According to PBEsol, Ta3Ru2W (P4/mmm, tetragonal) has a bulk modulus of 269 GPa.
According to PBEsol, IrCu (P4/mmm, tetragonal) has a bulk modulus of 264 GPa.
At the PBEsol level, Ta (Im-3m) shows a bulk modulus of 208 GPa. In experiments on it, the bulk modulus is 200 GPa.
According to PBEsol, zinc aluminate spinel (Fd-3m, cubic) has a bulk modulus of 203 GPa. In the lab, it shows a bulk modulus of 201.7 GPa.
At the PBE level, CaMgS2 (P4/mmm, tetragonal) shows a bulk modulus of 63 GPa.
At the MACE-MPA-0+D3(BJ) (machine-learned potential) level, Al6Se5S (Cm, monoclinic) shows a bulk modulus of 39 GPa.
At the r2SCAN level, Re2O5F (Cmmm, orthorhombic) shows a bulk modulus of 233 GPa.
At the PET-OMAD-S (machine-learned potential) level, SiC (carborundum) (Imm2, orthorhombic) shows a bulk modulus of 183 GPa. Measurements on SiC (β (cubic), F-43m) find a bulk modulus of 224 GPa.